Computed values

trimolybdenum phosphide [No. 121] by DFT (r2SCAN) -> plasma energy 2.7 eV, root mean square Fermi speed 0.23 ×10⁶ m/s, coupling weighted logarithmic mean phonon energy 19 meV, coupling weighted root mean square phonon energy 22 meV, lambda times mean square phonon energy 470 meV², phonon energy below which half of lambda lies 19 meV
VAu4 [I4/m] by DFT-PBEsol -> plasma energy (carriers by spin, each) 1.7 eV, states at Fermi level (carriers by spin, each) 0.48 per eV per atom, electron phonon coupling lambda (carriers by spin, each) 0.23, transport electron phonon coupling (carriers by spin, each) 0.26
CaBi$_{2}$ [No. 63] by PBEsol+SOC -> plasma energy 3.3 eV, root mean square Fermi speed 0.56 ×10⁶ m/s, states of both spins at Fermi level 0.40 per eV per atom, electron phonon coupling lambda 0.54, transport electron phonon coupling 0.57, phonon energy below which half of the transport coupling lies 7.6 meV [experimental value: electron–phonon coupling constant 0.59 (orthorhombic ZrSi2 type, single crystal, by McMillan's formula, specific heat with McMillan formula)]
LaRuSi2 [P21/m] by DFT (r2SCAN) -> plasma energy 3.5 eV, root mean square Fermi speed 0.42 ×10⁶ m/s, coupling weighted logarithmic mean phonon energy 18 meV, coupling weighted root mean square phonon energy 25 meV, lambda times mean square phonon energy 330 meV², phonon energy below which half of lambda lies 17 meV
YNiAl$_{3}$ [No. 62] by DFT (r2SCAN) -> plasma energy 3.6 eV, root mean square Fermi speed 0.50 ×10⁶ m/s, coupling weighted logarithmic mean phonon energy 21 meV, coupling weighted root mean square phonon energy 24 meV, lambda times mean square phonon energy 160 meV², phonon energy below which half of lambda lies 22 meV
CaCu$_{2}$Ge$_{2}$ [No. 139] by DFT (r2SCAN) -> plasma energy (a) 5.5 eV, plasma energy (c) 6.9 eV
NdPdGe$_{2}$ [No. 63] by DFT (r2SCAN) -> plasma energy 4.6 eV, root mean square Fermi speed 0.71 ×10⁶ m/s, coupling weighted logarithmic mean phonon energy 11 meV, coupling weighted root mean square phonon energy 13 meV, lambda times mean square phonon energy 93 meV², phonon energy below which half of lambda lies 10 meV
YIr$_{3}$B$_{2}$ [No. 191] by DFT (r2SCAN) -> plasma energy (a) 3.4 eV, plasma energy (c) 5.9 eV
LiCu2P2 [I4/mmm] by DFT (r2SCAN) -> plasma energy (a) 4.8 eV, plasma energy (c) 5.0 eV
Ni$_{2}$SbTe$_{2}$ [No. 194] by PBEsol+SOC -> plasma energy (a) 4.2 eV, plasma energy (c) 3.0 eV
Fe$_{2}$CoGe [No. 216] by DFT-PBEsol -> plasma energy (carriers by spin, majority) 4.4 eV, states at Fermi level (carriers by spin, majority) 0.30 per eV per atom, electron phonon coupling lambda (carriers by spin, majority) 0.26, transport electron phonon coupling (carriers by spin, majority) 0.27, plasma energy (carriers by spin, minority) 1.1 eV, states at Fermi level (carriers by spin, minority) 0.10 per eV per atom
ZrAl3-type Pd$_{3}$In by DFT (r2SCAN) -> plasma energy (a) 3.3 eV, plasma energy (c) 3.1 eV